DFT results

Hf2TaNbGe2 (hafnium tantalum niobium germanide) in Immm / r2SCAN / average volume per atom: 18 A^3/atom
Ca2AgWO6 (calcium silver tungsten oxide) in P21/c / r2SCAN / average volume per atom: 13 A^3/atom
paramelaconite (Cu4O3) / HSEsol / average volume per atom: 12 A^3/atom [measured: volume 12.09 Å³/atom (diffraction)]
krautite MnHAsO4·H2O / r2SCAN+U+rVV10 / average volume per atom: 11 A^3/atom
half-Heusler LiZnP / LDA / average volume per atom: 15 A^3/atom [measured: volume 16.08 Å³/atom (diffraction)]
SrLa7GaAl7O24 in R3 / r2SCAN / average volume per atom: 11 A^3/atom
BiAuS2 (bismuth gold sulfide) in P2/c / r2SCAN+rVV10 / average volume per atom: 27 A^3/atom
orthorhombic PtSi in Pnma / PET-OMat-S (machine-learned potential) / average volume per atom: 15 A^3/atom [measured: volume 14.95 Å³/atom (diffraction)]
Ca2Pt4SnSi3 in P-4m2 / r2SCAN / average volume per atom: 18 A^3/atom
Tl2PuO4 (thallium plutonium oxide) in C2/m / r2SCAN+U / average volume per atom: 19 A^3/atom
Na5NpO4 (sodium neptunium oxide) in C2/m / r2SCAN+U / average volume per atom: 17 A^3/atom
CaPtH4 (calcium platinum hydride) in Immm / PBEsol / average volume per atom: 10 A^3/atom